Calculated properties

## SrAgSF (space group P4/nmm, tetragonal)
HSE results
theoretical energy gap: 2.28 eV

## Li4P2Se6 (space group P-31m, trigonal)
HSE results
theoretical energy gap: 2.34 eV

## PbSb2O6-type strontium metaantimonate (space group P-31m, trigonal)
HSE results
theoretical energy gap: 4.91 eV
observed: band gap = 5.0 eV (powder, optical)

## Cs-Cd-Pb compound Cs2CdPb4 (space group Imm2, orthorhombic)
r2SCAN+rVV10 results
theoretical energy gap: 0.81 eV